{"formula": "Mg3O4Zn", "sg": "#166", "xc": "r2SCAN meta-GGA", "volumetric mass density [g/cc]": 4.482, "average nearest-neighbor distance ⟨dNN⟩ [Å]": 2.100, "length of lattice vector a [Å]": 2.983, "c-axis length [Å]": 29.18, "smallest separation between any zinc atom and another atom [Å]": 2.136}
{"formula": "FeNi9Ti2", "sg": "#123", "xc": "r2SCAN meta-GGA", "real dielectric function ε1(633 nm)": -5.5, "imaginary part of the dielectric function at 633 nm": 41}
{"formula": "Sr7Pd4", "sg": "C2/m", "case": "(100) surface, slab: large", "xc": "RPBE", "ΔE_O (RPBE) [eV]": -2.06}
{"formula": "C14 Laves phase ScTc2", "xc": "anisotropic Eliashberg theory in r2SCAN", "Tc (anisotropic Eliashberg, r2SCAN) [K]": 19.6, "experimental value": "superconducting temperature 10.9 K"}
{"formula": "GaPd2Zr", "sg": "#225", "xc": "DFT (PBEsol)", "E_f [eV/atom]": -0.75}
{"formula": "9R perovskite BaO3Si", "case": "Si_i, in the growth regime where the defect forms most readily", "xc": "r2SCAN with HSE06 band edges", "remark": "further charges may be stable", "formation energy E_f of the defect with charge +4 for a Fermi level at the top of the valence band [eV]": -5.36, "formation energy E_f of the defect with charge 0 for a Fermi level at the top of the valence band [eV]": 6.05}
{"formula": "Fe3RuY2", "sg": "#166", "case": "u: 5.0, double counting: fixed, bands: r2scan, kelvin: 600", "xc": "r2SCAN+DMFT at 600 K with U = 5 eV and a fixed double counting, paramagnetic", "band gap of the paramagnetic state from DMFT [eV]": 0.0, "largest PM-state long-lived site magnetic moment along one axis calculated with DMFT [μB]": 1.30, "largest single-axis instantaneous local moment from dynamical mean-field theory [μB]": 2.18}
{"formula": "BaIn2La2Se7", "sg": "#55", "xc": "PBE+D3", "length of lattice vector a [Å]": 12.063, "b lattice parameter [Å]": 12.863, "c-axis length [Å]": 4.190}
{"formula": "CrSn2O6", "sg": "P42/mnm", "case": "-2.4% uniaxial strain along [110]", "xc": "HSE06 hybrid DFT", "largest atomic spin magnetic moment [μB]": 2.063}
{"formula": "(110)-oriented CrSi3Ti4 surface", "sg": "#140", "case": "2 Ti termination above Si", "xc": "r2SCAN meta-GGA", "electron work function [eV]": 3.84}
{"formula": "Cs2CuPS4", "sg": "#70", "xc": "r2SCAN+rVV10", "number of electrons in occupied 5p states per Cs atom": 6.0, "occupied Cs 5p band centre relative to the VBM [eV]": -8.90, "number of electrons in occupied 3d states per Cu atom": 9.8, "occupied Cu 3d band centre relative to the VBM [eV]": -1.42, "number of electrons in occupied 3p states per P atom": 2.8, "number of electrons in occupied 3p states per S atom": 4.8}
{"formula": "α-Ce2S3", "case": "for T = 300 K", "xc": "r2SCAN meta-GGA", "phonon thermal conductivity (κph) [W/(m K)]": 2.4, "isotopically pure κph [W/(m K)]": 2.4, "κ_lat (grain size 100 nm) [W/(m K)]": 1.8, "lattice thermal diffusivity [mm²/s]": 1.5, "constant-volume heat capacity [MJ/(m³ K)]": 1.60, "heat-capacity-weighted anharmonic linewidth (% of frequency)": 2.0, "experimental value": "Ce2S3 (phase not stated): thermal conductivity 3.49 W/(m K) (293 K)"}
{"formula": "GdO6PaRa2", "sg": "#225", "xc": "r2SCAN shifted to the HSE06 gap", "direct optical absorption onset E_onset at 10 μm⁻¹ [eV]": 6.63, "absorption coefficient at 589 nm from direct transitions [per μm]": 0.00, "η_max of an ideal 0.5 μm thick solar cell (direct transitions only) [%]": 0.0}
{"formula": "Cu2Se4SiZn", "sg": "#121", "xc": "r2SCAN meta-GGA", "remark": "signs depend on the cell's orientation", "optical-phonon contribution to the Pockels tensor element r63 [pm/V]": 0.09, "optical-phonon contribution to the Pockels tensor element r41 [pm/V]": 0.18}
{"formula": "CuMnNiO4", "sg": "#74", "xc": "r2SCAN+U", "saturation magnetic polarisation Js [T]": 0.66, "spin polarisation at the Fermi level [%]": 100}
{"formula": "1T-S2Ti", "sg": "#164", "case": "+3.6% shear deformation between [1-100] and [11-20]", "xc": "vdW-DF-cx", "lowest ω_opt(Γ) (< 0 if imaginary) [cm-1]": 164.7}
{"formula": "Mg2Si", "sg": "#225", "xc": "r2SCAN+SOC", "remark": "The undoped crystal's own electrons and holes change the coefficient by 10 μV/K or more up to 10¹⁹ per cm³ at 600 K and up to 10¹⁹ at 900 K, and the second set's often at heavier doping and lower temperature too. Those values, of which some even have their sign reversed, hang on the gap, and on giving electrons and holes the same relaxation time. r2SCAN usually makes a gap too narrow. HSE06 gives these bands a gap of 0.55 eV", "undoped Seebeck coefficient α at 300 K (scattering rate ∝ DOS) [μV K⁻¹]": -569, "undoped Seebeck coefficient α at 600 K (scattering rate ∝ DOS) [μV K⁻¹]": -283, "undoped Seebeck coefficient α at 900 K (scattering rate ∝ DOS) [μV K⁻¹]": -182}
{"formula": "AsCdF6K", "sg": "#149", "xc": "r2SCAN meta-GGA", "conduction-band effective mass parallel to the ab plane [m_e]": 12, "electron effective mass along c [m_e]": 1.8}
{"formula": "LaNiO4", "sg": "#2", "case": "for T = 600 K", "xc": "r2SCAN+U", "ω at 50% κph accumulation (100 nm grains) [cm-1]": 85, "ω at 90% κph accumulation (100 nm grains) [cm-1]": 309}
{"formula": "a-Sb0.19Se0.38S0.43", "xc": "r2SCAN+rVV10", "remark": "a learned potential made the glass; this method failed its lab check; its conductivities tend to be low", "κAF at 100 K [W/(m K)]": 0.128, "κAF at 150 K [W/(m K)]": 0.136, "κAF at 200 K [W/(m K)]": 0.139, "κAF at 250 K [W/(m K)]": 0.140, "κAF at 400 K [W/(m K)]": 0.142, "κAF at 500 K [W/(m K)]": 0.143}
{"formula": "(010)-oriented Ca3NiPd surface", "sg": "#11", "case": "6.2 Å thin film", "xc": "r2SCAN meta-GGA", "DOS near EF (about ±0.2 eV) [states/eV per atom]": 0.407}
{"formula": "Cl4GaSeTa", "sg": "#5", "xc": "r2SCAN+rVV10", "shortest Cl nearest-neighbour distance [Å]": 2.349, "maximum distance from Cl to its first-shell neighbors [Å]": 2.364}
{"formula": "Ca3Fe2Si4O14", "sg": "C2/c", "xc": "r2SCAN+U", "site magnetic moment (max.) [μB]": 3.89, "saturation magnetic polarisation Js [T]": 0.00, "energy change from FM to the most stable non-FM ordering [meV per magnetic atom]": -55}
{"formula": "PtRu3Y4", "sg": "#47", "xc": "r2SCAN meta-GGA", "plasma frequency [eV]": 5.54, "rms electron group velocity at EF [×10⁵ m/s]": 7.02, "bulk resistivity × electron mean free path [×10⁻¹⁶ Ω m²]": 11.6, "minimum unscreened plasma frequency [eV]": 5.04, "max. plasma freq. [eV]": 6.00, "ρλ product along the best axis [×10⁻¹⁶ Ω m²]": 9.94}
{"formula": "BaSe8Zr4", "sg": "#166", "xc": "r2SCAN+rVV10", "hyperbolic window width [eV]": 0.81, "interband ε2 averaged over 800–2500 nm": 0.38}
{"formula": "AlFeO4Zn", "sg": "#74", "xc": "r2SCAN+U", "ΔE to next VB (same spin) [eV]": 0.11}
{"formula": "NSnTi6", "sg": "#166", "xc": "r2SCAN meta-GGA", "remark": "metallic, and in good metals electrons carry most of the heat", "Pugh's ductility index (B/G)": 1.78, "longitudinal acoustic velocity [km/s]": 6.76, "transverse sound velocity [km/s]": 3.83, "Debye sound velocity vD [km/s]": 4.26, "Debye characteristic temperature [K]": 503, "minimum phonon thermal conductivity [W/(m K)]": 1.3}
{"formula": "CdO4Zn3", "sg": "#31", "case": "Li_Cd", "xc": "r2SCAN with HSE06 band edges", "remark": "further charges may be stable", "unpaired electron count at charge 0": 1, "unpaired electron count at charge -1": 0.00}
{"formula": "Ba5Se4S", "sg": "Immm", "case": "interstitial Se", "xc": "r2SCAN+rVV10 with HSE06 band edges", "remark": "further charges may be stable", "(2+/0) CTL above the VBM [eV]": 0.45, "(2+/0) CTL below the CBM [eV]": 2.39}
{"formula": "CoRuIr2", "sg": "P4/mmm", "xc": "r2SCAN meta-GGA", "modulus of rigidity (G) [GPa]": 192, "Young modulus [GPa]": 478, "transverse contraction ratio": 0.24, "volumetric mass density [g/cc]": 17, "bulk modulus −V(∂P/∂V) [GPa]": 310, "universal elastic anisotropy (AU)": 0.42}
{"formula": "Fm-3m Ni (110)/F-43m SiC (110)", "xc": "r2SCAN+rVV10 with HSE06 band edges", "remark": "this method failed a lab check: a barrier's change between two metals on one substrate", "Schottky barrier height for electrons [eV]": 0.82, "Schottky barrier height for holes [eV]": 1.41, "experimental value": "Ni on SiC (4H): Schottky barrier for electrons 1.6 eV ((0001) face, as deposited, I-V), Schottky barrier for holes 1.56 eV ((0001) face, p-type, C-V)"}
{"formula": "AlTc2", "sg": "#139", "xc": "r2SCAN meta-GGA", "average volume of technetium atoms by Bader partitioning [Å3]": 17.8, "average volume of aluminum atoms by Bader partitioning [Å3]": 6.1}